orthorhombic K2MnS3 (Cmcm) by r²SCAN+rVV10 -> Mn–S nearest-neighbor distance 2.21 Å, K–S nearest-neighbor distance 3.17 Å
monoclinic Ti32C24N8S (Cm), no spin by r2SCAN meta-GGA -> density 4.99 g cm⁻³, cohesion energy 6.92 eV per atom, total density of states (TDOS) at EF 0.264 per eV per atom
rhombohedral AlSnSe (R-3m), hole carriers by r²SCAN with spin–orbit coupling (remark: The undoped crystal's own electrons and holes change the coefficient by 10 μV/K or more up to 10²⁰ per cm³ at 300 K, up to 10²⁰ at 600 K and up to 10²¹ at 900 K, and the second set's often at heavier doping and lower temperature too. Those values, of which some even have their sign reversed, hang on the overlap, and on giving electrons and holes the same relaxation time. r2SCAN can close a real gap. HSE06 gives these bands no gap) -> 300 K Seebeck coefficient when doped to 1e+18 carriers per cubic centimeter 2 μV K⁻¹
monolayer SnSe2 stacked on monolayer phosphorene by r²SCAN+rVV10 with HSE06 band edges (remark: unreliable, as it has next to no gap; this method failed a lab check: barrier for holes) -> valence band step from SnSe2 to phosphorene 0.977 eV
monoclinic Ba2Bi2O2Te3 (C2/m) by r²SCAN+rVV10 -> electron effective mass along b 0.12 m0, CB effective mass me* at 14° from the a* direction 1.5 m0, electron effective mass me* at 14° from c 5.1 m0
orthorhombic BiInTe (Pnma) by r²SCAN+rVV10 (remark: without LO-TO splitting) -> highest phonon wavenumber at q = 0 (without LO–TO splitting) 178 cm^-1
rhombohedral Na3Mn3CrSe8 (R-3m) by HSE06 hybrid DFT -> computed single-spin-channel band gap 2.49 eV
monolayer PtS2 stacked on monolayer PtTeS by r²SCAN+rVV10 -> E_bind 15.2 meV/Å^2, interlayer distance 3.26 Å, interface dipole energy -0.122 eV
PbZrO3 (Ima2) by r2SCAN meta-GGA -> lowest zone-centre optic mode frequency (negative when imaginary) 28.17 cm^-1
triclinic C2H4LiNaO5 (P-1) by HSE06 hybrid DFT -> computed band gap 6.53 eV
monoclinic In2Ag3Au3Sb2 (P21/m), 2 + 2 superlattice by r2SCAN meta-GGA -> N(E) within ~0.4 eV of EF 0.353 states/eV per atom
NaNCO (R3m) by r2SCAN meta-GGA -> ΔHf -1.08 eV per atom [observed: formation enthalpy = -405 kJ/mol (298.15 K, critically evaluated thermochemical data)]
MgAl2GeN4 (I-42m) by r2SCAN meta-GGA -> average LO phonon energy 104 meV
orthorhombic MoPt2GeSi2 (Pmc21) by r2SCAN meta-GGA -> real part ε1 of the complex permittivity for 633 nm light 13, imaginary part of the relative permittivity at 633 nm 18
trigonal CsNaPuBr6 (P-31c) by r²SCAN+rVV10 -> effective DOS Nv (T = 300 K) 1.9e+20 per cm³, energy separation to the next valence band of the same spin 0.00 eV, energy spacing ΔE between the α- and β-spin valence-band tops 0.41 eV
LaNiPO (P4/nmm) by r2SCAN meta-GGA -> Ni–P nearest-neighbor distance 2.24 Å, La–O nearest-neighbor distance 2.36 Å
triclinic C18H26CuN4O8S2 (P-1) by r²SCAN+rVV10 -> C24 5.7 GPa, C25 -0.9 GPa, C26 7.0 GPa, C34 1.3 GPa, C35 -1.0 GPa, C36 0.7 GPa
tetragonal NiPdIn2 (P4/mmm) by r2SCAN meta-GGA -> Ni–In nearest-neighbor distance 2.71 Å, Pd–In nearest-neighbor distance 2.82 Å
orthorhombic C8H5NOS2 (Pna21) by r²SCAN+rVV10 -> hull distance 258 meV/atom, cohesion energy 5.16 eV per atom, density 1.68 g cm⁻³
orthorhombic Ba2CaWN4 (Fddd), hole carriers by r²SCAN with spin–orbit coupling -> 600 K Seebeck coefficient when doped to 1e+18 carriers per cubic centimeter 686 μV K⁻¹, 600 K Seebeck coefficient when doped to 1e+19 carriers per cubic centimeter 488 μV K⁻¹, 600 K Seebeck coefficient when doped to 1e+20 carriers per cubic centimeter 292 μV K⁻¹, 600 K Seebeck coefficient when doped to 1e+21 carriers per cubic centimeter 105 μV K⁻¹
cubic YInF6 (Fm-3m), F-site S, in the growth that favours it most by r²SCAN with HSE06 band edges (remark: further charges may be stable) -> defect formation energy at the valence band maximum (q = +3) -5.96 eV, defect formation energy at the valence band maximum (q = +2) -3.80 eV, defect formation energy at the valence band maximum (q = +1) -1.41 eV, defect formation energy at the valence band maximum (q = 0) 2.16 eV, defect formation energy at the valence band maximum (q = -1) 7.25 eV
tetragonal CaCuMg30O32 (P4/mmm), at 600 K by r2SCAN meta-GGA -> 3rd-order/2nd-order force ratio in percent for thermal displacements with classical statistics 18, percentage contribution of four-phonon processes to the scattering of heat-carrying phonons 8
trigonal ordered Ga0.5In0.5As0.5Sb0.5 (P3m1), +1.5% biaxial strain in the (11-20) plane by r2SCAN meta-GGA -> lowest zone-centre optic mode frequency (negative when imaginary) 27.89 cm^-1
monoclinic Mg2NiH4, hole carriers by HSE06 with spin–orbit coupling -> 300 K Seebeck coefficient when doped to 1e+18 carriers per cubic centimeter 660 μV K⁻¹, 300 K Seebeck coefficient when doped to 1e+19 carriers per cubic centimeter 462 μV K⁻¹, 300 K Seebeck coefficient when doped to 1e+20 carriers per cubic centimeter 268 μV K⁻¹, 300 K Seebeck coefficient when doped to 1e+21 carriers per cubic centimeter 111 μV K⁻¹
hexagonal CdFe4V2O12 (P63/mmc) by r²SCAN+U -> shear modulus G 42 GPa, elastic modulus 116 GPa
tetragonal KBH4 (P42/nmc) by r2SCAN meta-GGA -> conduction-band effective mass parallel to the ab plane 0.68 m0, me* along c 0.62 m0
trigonal ordered Cs0.5K0.5ZnSb (P-3m1) by r²SCAN+rVV10 -> density of states effective mass for electrons 1.1 m0, effective density of states for electrons at T = 300 K 2.7e+19 per cm³, spacing of the two lowest CBs 0.07 eV, mh 0.35 m0, mdh* 0.93 m0, effective DOS Nv (T = 300 K) 2.3e+19 per cm³
K4NaI5 (R-3m) by r²SCAN+rVV10 -> pressure derivative of the band gap 191 meV/GPa, computed V(dE_g/dV) -2.84 eV, computed aV (lowest direct gap) -2.84 eV, bulk modulus B 14.8 GPa
monoclinic LaAg2TeO6 (P21/c) by r2SCAN meta-GGA -> spontaneous magnetization 0.085 T, spin polarisation P(EF) -90 %
orthorhombic CrAs (Pnma) by revPBE (remark: in its own antiferromagnetic order) -> net spin moment 0.00 Bohr magnetons per atom [observed: CrAs (zincblende, F-43m): saturation moment per atom = 1.5 μB (film, 300 K, epitaxial on GaAs(001), field in plane, SQUID magnetometry)]
monoclinic C22H18O6 (C2) by r²SCAN+rVV10 -> mh* along b 3.2 m0, hole mass 6° off the c-axis 10 m0
Ge44Se13Si23Te20 glass by r²SCAN+rVV10 (remark: a learned potential made the glass) -> density 4.67 g cm⁻³